Simulation summary

Ba2Sr4TiO8 (I4/mmm, No. 139) by WC → calculated smallest direct gap 2.656 eV
r-BN (R3m), at 3 GPa by DD-r2SCANH → calculated smallest direct gap 7.172 eV [measured: BN (hexagonal (layered), P63/mmc): smallest direct gap 6.42 eV (film, 300 K, photocurrent excitation spectroscopy)]
Pd2TeSeO6 (Cm, No. 8), -1% uniaxial strain along [010] by PBE0 → calculated smallest direct gap 3.408 eV
NaLiZnSe2 (P3m1, No. 156) by TPSSh → calculated smallest direct gap 2.018 eV
GeH3Cl (chlorogermane) (Cmc2_1, No. 36), -2% biaxial strain in the (001) plane by LDA → calculated smallest direct gap 4.477 eV